1. TiCu$_5$ (No. 216): r2SCAN distance between nearest copper atoms 2.36 Å, minimum Ti–Cu interatomic distance 2.78 Å
2. NaPt3B (P6/mmm): PBEsol + spin-orbit coupling phonon energy at which the cumulative resistivity at 77 K reaches 50% of its total 10 meV
3. Ca$_2$UHfN$_4$ (No. 10): r2SCAN computed band-gap energy 0.00 eV
4. PaV(PO$_4$)$_2$ (No. 164): r2SCAN+U energy above hull (E$_{hull}$) 58 meV per atom, volumetric mass density 5.13 g/cm3, ΔH$_f$ (incl. SOC) -2.830 eV atom⁻¹
5. Cs$_2$AgI (No. 63): r2SCAN+rVV10 average volume of cesium atoms by Bader partitioning 44.0 Å³, average volume of silver atoms by Bader partitioning 45.6 Å³, average volume of iodine atoms by Bader partitioning 61.9 Å³
6. Ni$_4$B$_3$/AlGaAs$_2$ (110) contact: r2SCAN with HSE06 band edges (remark: this method failed its lab check) Schottky barrier to the conduction band 0.80 eV, Schottky barrier to the valence band 0.94 eV
7. zircon-type LuVO4 (I41/amd): HSE06 lowest ω$_{opt}$(Γ) (< 0 if imaginary) 105.5 cm-1
8. C$_7$H$_{17}$EuO$_{11}$ (No. 2): r2SCAN+rVV10 stiffness coefficient c$_{45}$ -0.1 GPa, stiffness coefficient c$_{46}$ -3.5 GPa, stiffness coefficient c$_{56}$ 0.0 GPa
9. LaCu$_2$GaAl (No. 119): r2SCAN minimum Cu–Al interatomic distance 2.51 Å, minimum Cu–Ga interatomic distance 2.51 Å, minimum La–Cu interatomic distance 3.19 Å
10. Sc$_3$CoC$_4$ (No. 71): r2SCAN ε″ (interband, 3 eV) 9.3, ε″ (interband, 5 eV) 7.8
11. Pt3Se4TeS (Cm): r2SCAN+D3(BJ) Γ-point frequency of the computational cell's topmost phonon branch 289.1 cm-1, enthalpy of mixing ΔH$_{mix}$ from the C2/m end members Pt$_3$Se$_4$Te$_2$ and Pt$_3$Se$_4$S$_2$ 7.607 meV per atom
12. K2MgFeCl6 (C2/m): r2SCAN+U energy above hull (E$_{hull}$) 24 meV per atom, volumetric mass density 2.56 g/cm3
13. Y$_6$CTe$_5$ (No. 12): r2SCAN+rVV10 L* value 54, a* value 0.00, b* -11, CIELAB chroma 11
14. luberoite (Pt$_5$Se$_4$): LDA atomic volume 18.0 A^3/atom [experimental value: volume = 18.35 Å³/atom (diffraction)]
15. MnP$_4$O$_{11}$ (No. 14): HSE06 high-frequency relative permittivity 2.37, optical index n 1.54, optical anisotropy Δn 0.029, optical reflectivity at photon energies below E$_g$ 0.045, electronic polarizability 16.4 Å³ per formula unit
16. Pr(SO$_4$)Cl (No. 14): HSE06 (remark: 4f levels left out) computed minimum vertical gap between the valence and conduction bands 6.27 eV